Within r2SCAN, YNi2Ga3 [No. 191] is found to have a states at the Fermi level of 0.43 per eV per atom.
Mn2FeCo3Si6 [No. 12] was studied in PBEsol, where its formation energy equals -0.59 eV per atom.
Within r2SCAN, Ir6Sn5B2 [No. 189] is found to have a percent change of axes for 1 percent of volume (a) of 0.37 and a percent change of axes for 1 percent of volume (c) of 0.26.
ScRh3Si2 [No. 74] was studied in r2SCAN, where its mean interband ε2 from 800 to 2500 nm equals 35.
Within r2SCAN, LaCuTa2O7Cl [No. 123] (remark: has imaginary modes; without LO-TO splitting) is found to have a highest zone-center phonon of 1030 cm⁻¹.
Within r2SCAN, CsNbO(P2O7) [No. 14] is found to have an energy above hull of 15 meV/atom, a cohesive energy of 5.65 eV/atom and a density of 3.40 g/cm³.
A Ta–Sr defect pair (Ta_{Hf}–Sr_{Hf}) in hafnium oxide [No. 29] was studied in HSE06 (remark: some electrons of Sr_Hf–Ta_Hf(-4) may be the host's own), where its transition level above valence band (-2/-4) equals 5.44 eV and its transition level below conduction band (-2/-4) equals 0.64 eV.
B19 TiAu [No. 51] was studied in r2SCAN, where its density of states within about 0.2 eV of the Fermi level equals 0.704 states/eV per atom, its mean Fermi velocity equals 3.793 10⁵ m/s, its spin polarisation near the Fermi level equals 19.65 % and its largest spin moment on one atom equals 0.875 μB. Experimentally, it has an ordered moment of 0.15 μB (orthorhombic Pmma, for Ti, neutron diffraction).
Within HSE06, TlW2MoO8 [No. 164] is found to have a theoretical band gap of 2.70 eV.
VW4Se10 [No. 160] was studied in r²SCAN+rVV10, where its elastic constant (C11) equals 191 GPa, its elastic constant (C12) equals 44.0 GPa, its elastic constant (C13) equals 13.3 GPa, its elastic constant (C33) equals 44.4 GPa, its elastic constant (C44) equals 13.5 GPa and its elastic constant (C14) equals -3.5 GPa.
A N dopant on an O site in Au2O(SeO3)2 [No. 32] (direct coordinates 0.12 0.62 0.36, Wyckoff symbol 4c) was studied in r²SCAN+rVV10 with HSE06 band edges, where its emission width at 300 K (hole capture at charge -1) equals 0.44 eV.
CaYCuSe2S [No. 63] was studied in r²SCAN + SOC, where its undoped Seebeck coefficient (a, 600 K) equals -551 μV/K, its undoped Seebeck coefficient (a, 900 K) equals -401 μV/K and its undoped Seebeck coefficient (b, 900 K) equals -144 μV/K.
The 193Ir Mössbauer spectrum of Y4Ir3Au [P4/mmm] was studied in r2SCAN, where its mean isomer shift against Ir metal equals 1.52 mm/s.
Within r²SCAN with HSE06 band edges, AlGaN2(000-1) contacted by ZrRu2 (remark: this method failed its lab check) is found to have an electron barrier of 1.29 eV and a hole barrier of 2.89 eV.
Within r²SCAN+DMFT at 600 K with a fixed double counting, paramagnetic, ZrTaMn3Ni [R3m] (double counting: fixed, bands: r2scan, kelvin: 600) is found to have a paramagnet's gap by DMFT of 0.0 eV, a paramagnet's largest lasting local moment along one axis by DMFT of 0.99 μB and a largest instantaneous local moment along one axis by DMFT of 2.30 μB.
Within PBEsol+DMFT, a neutral vanadium self-interstitial in V2Te3 [No. 167] (supercell size: 30 atoms) is found to have a largest lasting moment of a d shell in the paramagnet of 2.768 μB and a largest instantaneous moment of a d shell of 3.033 μB.